Pt7Li (space group Fm-3m); PET-OMAD-S (machine-learned potential); formation energy from the elements -0.25 eV atom⁻¹
Bi2Sn2Se2S3 (space group P-3m1), orbitals: Bi S Se Sn; r2SCAN+rVV10; theoretical offset of the lowest direct gap above the band gap E$_{g}$ in a free-standing single layer 0.10 eV; depth of the highest occupied state below the vacuum level in an isolated layer 5.46 eV; vacuum level difference across the freestanding monolayer 0.00 eV; theoretical E$_{g}$(monolayer) − E$_{g}$(bulk) 0.19 eV; areal magnetization of an isolated monolayer 0 μB per nm²
BaRh$_{2}$H$_{7}$ (space group Cmmm, no. 65); r2SCAN with the coupling to phonons; r2SCAN Sommerfeld coefficient 2.62 mJ/(mol K²)
β-TaNO (space group P21/c), +3% uniaxial strain along [100], other dimensions held; DFT (PBE); energy relative to the unstrained structure 12.23 meV/atom; tension-positive uniaxial stress 12.00 GPa
HgS (space group P63mc); HSE06 hybrid DFT; theoretical energy gap 0.48 eV [measured: HgS (α (cinnabar, hexagonal), P3121): band gap 2.0 eV]
Ba$_{2}$Ge(001) surface (space group Pnma, no. 62); RPBE; RPBE adsorption energy of N 0.02 eV
MgTe (space group Fm$\bar{3}$m, no. 225); DFT (PBEsol); ν (Hill average) 0.229; polycrystalline longitudinal sound velocity 4.393 km s⁻¹; v$_{t}$ (polycrystal) 2.606 km s⁻¹; Debye temperature Θ$_{D}$ from the average sound velocity 291.1 K
Sc$_{3}$AlO (space group Pm$\bar{3}$m, no. 221); r2SCAN meta-GGA; atomic volume 16.7 Å3/atom
LaScO$_{3}$ (space group P$\bar{6}$m2, no. 187), cell parameters taken from LaYO$_{3}$; GW (G0W0@PBE); theoretical energy gap 2.96 eV [measured: unstrained LaScO3 (Pnma): band gap 6.0 eV (onset of optical conductivity)]
CsSn (space group I$\bar{4}$, no. 82); HSE06 hybrid DFT; theoretical min. direct gap 1.26 eV
BiBr$_{3}$ (space group C2/m, no. 12); r2SCAN+D4; m*$_{DOS}$,e 0.95 m_e; smallest splitting between the lowest and next conduction bands near the conduction band minimum 0.58 eV; electron effective mass in the lightest direction 0.55 m_e; largest principal value of the conduction-band effective mass tensor 3.45 m_e; energy separation to the next conduction band at the CBM 0.68 eV; hole DOS mass 3.91 m_e
HfNbNi$_{4}$Si$_{4}$ (space group P4/mmm, no. 123); r2SCAN meta-GGA; crystallographic density D$_{x}$ 7.87 g/cm^3; decomposition energy ΔE$_{d}$ (compound minus competing phases) 33 meV/atom; crystal binding energy relative to isolated atoms 5.68 eV atom⁻¹; total DOS at the Fermi energy 0.60 per eV per atom
FeVF$_{8}$ (space group P2$_{1}$, no. 4), transition: Néel; PBE force theorem, Monte Carlo; Néel temperature from the magnetic force theorem 402 K
Zr$_{2}$Rh (space group P6$_{2}$22, no. 180), temperature: 300; PET-OMAD, anharmonic (SCPH), static frequency at 300 K, on a structure that the potential relaxed and DFT didn't; lowest static optical phonon frequency at Γ (SCPH, ML potential, 300 K) 39 cm⁻¹
Cs$_{2}$SnH$_{2}$F$_{4}$ (space group C2/m, no. 12); r2SCAN+rVV10; theoretical energy gap 5.53 eV
Mg$_{3}$OsH$_{8}$ (space group P$\bar{3}$m1, no. 164); r2SCAN meta-GGA; formation energy from the elements -0.29 eV atom⁻¹